With PET-OMAD-S (machine-learned potential), we obtain for Be in P6₃/mmc, hexagonal an entropy (298.15 K) of 8.968 J/(mol K). Measurements on Be (P63/mmc) find a standard entropy of 9.54 J/(mol K) (Mg type, 298 K).
With PBEsol, harmonic, we obtain for RbAgSe in P4/nmm (element: Ag) a top-to-bottom frequency ratio of the lowest-lying gap in the PBEsol phonon spectrum (1 when there is no gap) of 1, a ZPE (PBEsol) of 15.7 meV atom⁻¹, a vibrational contribution to the entropy at T = 298 K from DFT-PBEsol of 151.8 J/(mol K), an average Ag vibrational frequency (PBEsol) of 62 1/cm, an average force constant of the Ag atoms from DFT-PBEsol of 31 N/m and an Ag RMS thermal displacement per Cartesian direction at 0 K from PBEsol of 0.0574 Å.
With r²SCAN+rVV10, harmonic, we obtain for Chevrel-phase Mo₃Te₄ (element: Te) an ω_upper/ω_lower of the lowest phonon gap (r2SCAN, 1 if none) of 1.08, a vibrational zero-point energy at the r²SCAN level of 27.7 meV atom⁻¹, a vib. entropy (298 K, r2SCAN) of 259.0 J/(mol K), an average vibrational frequency of Te (r2SCAN) of 115 1/cm, a tellurium mean force constant ⟨F⟩ calculated with r2SCAN of 118 N/m and an RMS displacement of Te along one axis at 0 K (r2SCAN) of 0.0381 Å.
Calculations on CaSi₅P₅F₂ in R3m, rhombohedral with a learned potential, harmonic, on a structure that the potential relaxed and DFT didn't yield an edge ratio ν_high/ν_low of the lowest-lying vibrational band gap predicted by an ML potential (1 for a gapless spectrum) of 1.09, an E_ZP (ML potential) of 58.5 meV atom⁻¹ and a vibrational entropy at 298 K from a machine-learning potential of 273 J/(mol K).
With PET-OMAD-S (machine-learned potential), we obtain for YLiS₂ in R3̄m, rhombohedral an orientation-averaged linear thermal expansion coefficient α_L(300 K) of 22.45 ppm/K, a Grüneisen parameter at 300 K of 1.731, a heat capacity at 300 K under constant pressure of 95.08 J/(mol K) and an entropy (298.15 K) of 114.88 J/(mol K).
Calculations on Mg₂BaAs₂ in I4/mmm, tetragonal (element: Ba) with PET-MAD, harmonic (on a structure that the potential relaxed and DFT didn't) yield an edge ratio ν_high/ν_low of the lowest-lying vibrational band gap predicted by an ML potential (1 for a gapless spectrum) of 1.16, an E_ZP (ML potential) of 31.1 meV atom⁻¹, a vibrational entropy at 298 K from a machine-learning potential of 179.5 J/(mol K), a harmonic vibrational heat capacity at T = 298 K using a machine-learning force field (MLFF) of 116.5 J/(mol K), a barium phonon band centre from a machine-learned interatomic potential of 60 1/cm and an rms displacement of Ba along one axis at 298 K from a machine-learned potential of 0.142 Å.
Calculations on SCl₄ in I4̄3m, cubic with a learned potential, harmonic, at constant volume, on a structure that the potential relaxed and DFT didn't yield a harmonic vibrational heat capacity at T = 298 K using a machine-learning force field (MLFF) of 113.0 J/(mol K).
With PET-OMAD-S (machine-learned potential), we obtain for AgSrP in P6₃/mmc, hexagonal an entropy (298.15 K) of 113.88 J/(mol K).
Calculations on sphalerite (ZnS) with PBEsol yield an orientation-averaged linear thermal expansion coefficient α_L(300 K) of 6.495 ppm/K, a Grüneisen parameter at 300 K of 0.799, a heat capacity at 300 K under constant pressure of 45.12 J/(mol K) and an entropy (298.15 K) of 58.46 J/(mol K). In the lab, it shows a linear thermal expansion coefficient of 6.4 10⁻⁶/K (zincblende, 293 K), a Grüneisen parameter of -0.14 (zincblende, low-temperature limit, from thermal expansion), a heat capacity of 11 cal/(mol K) (sphalerite, 298 K) and a standard entropy of 57.7 J/(mol K) (cubic, 298 K).
Calculations on stishovite (SiO₂) with PET-OMAD-S (machine-learned potential) yield an orientation-averaged linear thermal expansion coefficient α_L(300 K) of 4.559 ppm/K, a Grüneisen parameter at 300 K of 1.260, a heat capacity at 300 K under constant pressure of 42.78 J/(mol K) and an entropy (298.15 K) of 25.257 J/(mol K). As measured, it has a linear thermal expansion coefficient of 8 10⁻⁶/K (stishovite, along a, 291 to 773 K), a Grüneisen parameter of 1.6 (stishovite, zero-pressure value, from shock and thermal expansion data), a heat capacity of 42.99 J/(mol K) (298.15 K, evaluated compilation) and a standard entropy of 6.13 cal/(mol K) (stishovite, 298 K).
With r²SCAN with the coupling to phonons, we obtain for RuLaSi₃ in I4mm, tetragonal an electronic specific heat coefficient γ calculated with r2SCAN of 6.73 mJ/(mol K²). When RuLaSi3 (I4mm) is measured, the Sommerfeld coefficient is 6.5 mJ/(mol K²) (at a low temperature, by relaxation calorimetry, on a polycrystal).
Calculations on AlB2-type NbB₂ in P6/mmm, hexagonal (at 2 gigapascals) with PBEsol yield an entropy (298.15 K) of 38.55 J/(mol K). As measured, NbB2 (P6/mmm) at ambient pressure has a standard entropy of 37.7 J/(mol K) (298 K).
With PBEsol, quasi-harmonic to first order, at constant pressure, with the electrons' part, if any, we obtain for AlZnIr₂ in Fm3̄m, cubic a heat capacity at constant pressure at 300 K by PBEsol of 94.0 J/(mol K).
Calculations on Li4UO5 in I4/m with r²SCAN+U, harmonic yield a r2SCAN+U top-to-bottom frequency ratio of the first phonon gap (1 if gapless) of 1, a zero-point vibrational energy (ZPVE) calculated with r2SCAN+U of 62.6 meV atom⁻¹, a vibrational entropy at 298 K (r2SCAN+U) of 192 J/(mol K) and a r2SCAN+U harmonic constant-volume heat capacity at 298 K of 197 J/(mol K).
With a learned potential, quasi-harmonic to first order, at constant pressure, on a structure that the potential relaxed and DFT didn't, we obtain for Zn₃Hg₄Tm₂ in C2/m, monoclinic a MLIP-predicted specific heat at constant pressure at 300 K of 227.7 J/(mol K).
With harmonic phonons (r²SCAN+U, with PBEsol+U's Born charges), we obtain for MoLi₃F₆ in P3̄c1, trigonal a r2SCAN+U top-to-bottom frequency ratio of the first phonon gap (1 if gapless) of 1, a zero-point vibrational energy (ZPVE) calculated with r2SCAN+U of 57.3 meV atom⁻¹, a vibrational entropy at 298 K (r2SCAN+U) of 207 J/(mol K) and a r2SCAN+U harmonic constant-volume heat capacity at 298 K of 204 J/(mol K).